DFT results

formula  symmetry  theory  V/N [Å³/atom]  lab value
monoclinic WAlO₄  C2/m, no. 12  DFT (PBEsol)  10  volume 9.78 Å³/atom (diffraction)